Simulation summary

β-B2O3 in Cmc21 by r²SCAN, quasi-harmonic to first order, at constant pressure, with the electrons' part, if any -> heat capacity at constant pressure at 300 K by r2SCAN 56.5 J/(mol K); vs measured: B2O3 (phase not stated): heat capacity = 62.8 J/(mol K) (298 K, crystalline)
La3Ni2Rh2Ge4 in Immm by r2SCAN -> energy above hull 0.0 meV/atom, cohesive energy 5.20 eV/atom, states at Fermi level 0.55 per eV per atom, unenhanced Sommerfeld coefficient 14.3 mJ/(mol K²), density 7.83 g/cm³
Fe6PdPt5 in Immm by r2SCAN -> energy above hull 1 meV/atom, cohesive energy 5.35 eV/atom, states at Fermi level 0.62 per eV per atom, unenhanced Sommerfeld coefficient 17.6 mJ/(mol K²), density 14.14 g/cm³, formation energy with spin-orbit coupling -0.295 eV/atom
CoIn2Cu in P4/mmm by PBEsol+DMFT (remark: not the ground state) -> electronic heat capacity coefficient γ 16.764 mJ/(mol K²)
NiPdZn2As2 in P-4m2, -0.75% uniaxial strain along [100] by PBEsol+DMFT -> electronic heat capacity coefficient γ 5.436 mJ/(mol K²)
Ti0.6Si0.2La0.14Hf0.06O1.93 glass by r²SCAN+rVV10 (remark: a learned potential made the glass) -> vibrational entropy at 300 K 2.10 k_B per atom, zero-point energy 78.2 meV/atom
NiSi2 in Fm-3m by r2SCAN -> energy above hull 0.0 meV/atom, cohesive energy 5.01 eV/atom, states at Fermi level 0.27 per eV per atom, unenhanced Sommerfeld coefficient 1.89 mJ/(mol K²), density 4.89 g/cm³; vs measured: density = 4.859 g/cm³ (C1, X-ray)
Sr6Bi2NSe in P21/c by r²SCAN+rVV10 -> energy above hull 110 meV/atom, cohesive energy 3.64 eV/atom, states at Fermi level 0.48 per eV per atom, unenhanced Sommerfeld coefficient 11.3 mJ/(mol K²), density 5.20 g/cm³, formation energy with spin-orbit coupling -1.201 eV/atom
La2Ta3O8S2 in Pnnm by r2SCAN -> isochoric heat capacity (50 K) 57 J/(mol K), isochoric heat capacity (100 K) 144 J/(mol K), isochoric heat capacity (200 K) 250 J/(mol K), isochoric heat capacity (298 K) 300 J/(mol K), isochoric heat capacity (600 K) 351 J/(mol K), isochoric heat capacity (1000 K) 364 J/(mol K)
LaY5Au4 in P4/mmm by r2SCAN -> energy above hull 72 meV/atom, cohesive energy 4.55 eV/atom, states at Fermi level 0.76 per eV per atom, unenhanced Sommerfeld coefficient 17.9 mJ/(mol K²), density 8.87 g/cm³, formation energy with spin-orbit coupling -0.748 eV/atom
rutile-type OsO2 by r2SCAN -> energy above hull 0.0 meV/atom, cohesive energy 5.65 eV/atom, states at Fermi level 0.35 per eV per atom, unenhanced Sommerfeld coefficient 2.49 mJ/(mol K²), density 11.59 g/cm³, formation energy with spin-orbit coupling -1.076 eV/atom; vs measured: cohesive energy = 5.47 eV per atom (heats of formation), Sommerfeld coefficient = 6.09 mJ/(mol K²) (roughly, from the heat capacity), density = 11.37 g/cm³ (single crystal), formation enthalpy = -295.8 kJ/mol (298.15 K, solid-electrolyte emf with DSC heat capacity)
YbCo2Ge2 in I4/mmm by r2SCAN -> energy above hull 0.0 meV/atom, cohesive energy 4.32 eV/atom, states at Fermi level 0.62 per eV per atom, unenhanced Sommerfeld coefficient 7.35 mJ/(mol K²), density 9.32 g/cm³, formation energy with spin-orbit coupling -0.484 eV/atom